First-principles data

crystal; symmetry; case; functional; result; measured
In2NP; R3m; -; PET-OMAD-S (machine-learned potential); "lowest optical-branch frequency at the BZ center (negative for an imaginary mode) 62.98 cm⁻¹; linear CTE α_avg (300 K) 4.663 ppm/°C; basal-plane linear expansion coefficient α⊥ at 300 K 7.362 ppm/°C; linear thermal expansivity along c at 300 K -0.734 ppm/°C; average Grüneisen parameter at 300 K 0.671; Cp at 300 K 86.44 J/(mol K)"; -
TiNbC₂; #123; -; PET-OMAD-S (machine-learned potential); S at 298.15 K 61.28 J/(mol K); -
L10 AuCu; -; at p = 9 GPa; PBEsol; "lowest optical-branch frequency at the BZ center (negative for an imaginary mode) 171.9 cm⁻¹; linear CTE α_avg (300 K) 10.51 ppm/°C; average Grüneisen parameter at 300 K 2.325; Cp at 300 K 49.22 J/(mol K); S at 298.15 K 75.10 J/(mol K)"; "AuCu (phase not stated) at ambient pressure: standard entropy 19.1 cal/(mol K) (298.15 K); Cu0.5Au0.5 (alloy, Fm-3m) at ambient pressure: heat capacity 24.66 J/(mol K) (298.15 K, isothermal calorimetry); AuCu (ordered, face-centred tetragonal, P4/mmm) at ambient pressure: linear thermal expansion coefficient 13.3 10⁻⁶/K (293 K)"
B2 PdCu; #221; -; PET-OMAD-S (machine-learned potential); "linear CTE α_avg (300 K) 14.10 ppm/°C; average Grüneisen parameter at 300 K 2.345; Cp at 300 K 48.76 J/(mol K); S at 298.15 K 69.38 J/(mol K)"; -
face-centered cubic Pd; -; -; PBEsol; "linear CTE α_avg (300 K) 10.29 ppm/°C; average Grüneisen parameter at 300 K 2.208; Cp at 300 K 25.60 J/(mol K); S at 298.15 K 35.86 J/(mol K)"; linear thermal expansion coefficient 11.2 10⁻⁶/K, Grüneisen parameter 2.2 (close-packed), heat capacity 25.9 J/(mol K) (273 to 373 K, 99.5% purity), standard entropy 37.61 J/(mol K) (298 K)
Ni2Si; P-62m; -; r2SCAN, harmonic; "upper-to-lower edge frequency ratio of the lowest phonon band gap (r2SCAN, 1 if no gap) 1.06; phonon zero-point energy computed with the r2SCAN functional 45.1 meV per atom; vibrational entropy S_vib at 298 K (r2SCAN) 75.0 J/(mol K)"; -
MgCuGe; #62; -; PET-MAD corrected by r2SCAN, by thermodynamic integration; "m.p. 938 K; heat of fusion by a potential corrected by DFT 45.9 kJ/mol; volume change on fusion from a machine-learning potential with DFT corrections 7.2 %"; -
Ca3NF3; Pm-3m; -; PBEsol, harmonic; "top-to-bottom frequency ratio of the lowest-lying gap in the PBEsol phonon spectrum (1 when there is no gap) 1; E_ZPE from PBEsol phonons 46.0 meV per atom; S_vib (298 K, PBEsol) 171.5 J/(mol K); constant-volume heat capacity at 298 K (PBEsol, harmonic approximation) 153.3 J/(mol K)"; -